Calculated properties

* double perovskite Ba2ScNbO6 (Fm-3m): DFT (r2SCAN) net moment 0.00 μB per atom
* Sc3IF8 (Amm2, #38): DFT (r2SCAN) net moment 0.00 μB per atom
* half-Heusler ScNiSb (F-43m, #216), biaxially strained by +1% in the (111) plane: DFT-PBEsol energy relative to the unstrained cell 2.477 meV/atom, mean in-plane stress, positive in tension 2.233 GPa
* V2TaNbC4 (P4/mmm, #123): DFT-PBEsol (remark: doubtful; without LO-TO splitting) top optical phonon 757 cm⁻¹
* BiSbS2I2 (P21/m): hybrid DFT (HSE06) calculated least direct gap 2.29 eV
* In2AlAs3 (I-4m2): DFT-PBEsol (remark: without LO-TO splitting) top optical phonon 342 cm⁻¹
* cubic aluminum antimonide, biaxially strained by +4.5% in the (001) plane: DFT-PBEsol volume 30.3 Å³ per atom [measured: unstrained AlSb (F-43m): volume 28.86 Å³/atom (diffraction)]
* delafossite copper gallium oxide (R-3m, #166), biaxially strained by +2.4% in the (0001) plane: DFT-PBEsol (remark: without LO-TO splitting) top optical phonon 692 cm⁻¹ [measured: unstrained CuGaO2 (rhombohedral delafossite, R-3m): highest zone-centre phonon 729 cm⁻¹ (Raman spectroscopy)]
* NiOsAl2 (P4/mmm, #123), spin-restricted: DFT (r2SCAN) density 9.87 g/cm³, cohesive energy 5.58 eV/atom, states at Fermi level 0.35 per eV per atom
* LiHo(CN2)2 (C2/m, #12): r2SCAN+rVV10 density 4.27 g/cm³
* gamma-molybdenum monocarbide (P-6m2, #187), P = 10 GPa: DFT-PBE (remark: without LO-TO splitting) top optical phonon 618 cm⁻¹
* MnBe2 (P63/mmc), double counting: fixed, kelvin: 600: PBEsol+DMFT at 600 K with a fixed double counting, paramagnetic paramagnet's gap by DMFT 0.0 eV, mass enhancement by DMFT 2.8, electronic heat capacity coefficient γ by DMFT, per formula unit 17.1 mJ/(mol K²), lasting local moment by DMFT 1.4 μB, instantaneous local moment by DMFT 2.39 μB
* Tc2FeAl (Fm-3m, #225): DFT-PBE largest atomic moment 2.25 μB, magnetisation 0.00 T, size of the spin polarisation at Fermi level 0.0 %, lead of parallel spins over the best other order -17 meV per magnetic atom
* Cs2NaRhF6 (Fm-3m, #225): DFT-PBEsol density 5.11 g/cm³
* SrTlPb (P63/mmc, #194): DFT (r2SCAN) net moment 0.00 μB per atom
* TaNb2O3 (P-62m, #189): DFT (r2SCAN) energy of formation -1.76 eV per atom